Calculated properties

Zn3MoO5 [#143] by r2SCAN → calculated band-gap energy 0.2 eV
ordered Zr0.5Ti0.5C [#166] by HSE06 → calculated band-gap energy 0.0 eV
P63/mmc Ti3Al(20-21) on Fm-3m Li3Sb(110) by r2SCAN+rVV10 with HSE06 band edges (remark: this method failed a lab check: a barrier's change between two metals on one substrate) → barrier height ΦBn 0.225 eV, barrier height ΦBp 0.804 eV
4BS (Pb5O4(SO4)), Mn(Pb), Wyckoff 4e, fractional coordinates (0.38, 0.06, 0.62), defect formation energy minimized over allowed chemical potentials by r2SCAN with HSE06 band edges (remark: further charges may be stable) → E_form at the VBM (q = -1) 4.75 eV
Sc3Fe7B2 [#166] by r2SCAN → log-log slope of magnetic moment versus volume 1.10, bulk modulus (K) 144 GPa
TiAgAuIn [I-4m2] by r2SCAN → 5s orbital population per In atom (occupied states) 1.3, centre of gravity of the occupied In 5s states with respect to the Fermi energy -6.87 eV, 5p orbital population per In atom (occupied states) 2.8, centre of gravity of the occupied In 5p states with respect to the Fermi energy -3.64 eV
Hg4GeS6 [#9] by r2SCAN+rVV10 → volume 24 Å³/atom
BaAg2SiSe2S2 [C2] by r2SCAN+rVV10 → average vibrational frequency of the silver atoms 70 1/cm, average vibrational frequency of the barium atoms 81 1/cm, average vibrational frequency of the silicon atoms 376 1/cm, average vibrational frequency of the selenium atoms 142 1/cm, average vibrational frequency of the sulfur atoms 237 1/cm
Sr3SiH2 [Cmcm] by PET-OMat-S (machine-learned potential) → bulk modulus 29 GPa
Sr5Mn5O13 [P4/m] by r2SCAN+U → average vibrational frequency of the strontium atoms 142 1/cm, average vibrational frequency of the manganese atoms 298 1/cm, average vibrational frequency of the oxygen atoms 388 1/cm
Pd8Ge2Se [#12] by r2SCAN → elastic modulus c46 8.6 GPa
Hf6RhAs2 [#189] by r2SCAN → 4p orbital population per As atom (occupied states) 3.7, centre of gravity of the occupied As 4p states with respect to the Fermi energy -4.17 eV
Mg2PN3 [Cmc21], Co substituting for P, 8.33% Co by HSE06 → calculated maximum bandgap in the neighbourhood of the Fermi energy 2.455 eV, calculated occupied-unoccupied gap 2.455 eV; vs expt.: undoped Mg2PN3 (Cmc21): band gap 5.3 eV (powder, N K-edge X-ray emission and absorption spectroscopy)
Hf4C2AsS [#187] by r2SCAN → Hf–C nearest-neighbor distance 2.30 Å, Hf–S nearest-neighbor distance 2.67 Å, Hf–As nearest-neighbor distance 2.72 Å
MgZn6Se7 [#160] by PBEsol → θD from elastic constants 264.9 K
U2Ga3Al [P63/mmc] by r2SCAN → Vzz(Ga) 7.40 ×10²¹ V/m², EFG asymmetry parameter η at the Ga site 0.04, magnitude of e²qQ/h at the Ga site 30.6 MHz, maximum gallium nuclear quadrupole resonance (NQR) frequency 15.3 MHz, Vzz(Al) 1.10 ×10²¹ V/m², EFG asymmetry parameter η at the Al site 0.00